Task: estimate the r2SCAN result for RbCsAt$_2$O$_6$ in Pm.
Answer: CBM effective mass 0.44 m0

Task: estimate the PBEsol+U result for CoTiO3 in R-3.
Answer: ion-clamped dielectric constant 6.60, ionic permittivity 16.2, refractive index (RI) 2.57, optical anisotropy Δn 0.196, below-gap reflectance 0.193 and electronic polarizability α$_e$ 7.91 Å³ per formula unit
As measured, CoTiO3 (R-3) has an electronic permittivity of 5.18 (ilmenite, single crystal, in the basal plane, 300 K, far-infrared reflectivity fit).